Measured properties

| composition | unit cell volume [Å³], experimental |
|---|---|
| C10H10CuIO2P2 (C2, 52 atoms per cell, 103 K, diffraction) | 649.8 |
| Gd(FeB)2 (I4/mmm, 10 atoms per cell) | 120.4 |
| BaHBr (PbFCl type, P4/nmm, Z = 2) | 154.5 |
| Sm (α, R-3m, hexagonal axes, 9 atoms per cell) | 297.9 |
| CaH2O2 (P-3m1, Z = 1, diffraction) | 54.78 |
| LaRu4Sb12 (filled skutterudite, Im-3, Z = 2) | 796.6 |
| C3H4ONS (P21/c, 80 atoms per cell, 298 K, diffraction) | 847.2 |
| Mg2SiIr5B2 (P4/mbm, Z = 2, diffraction) | 251.2 |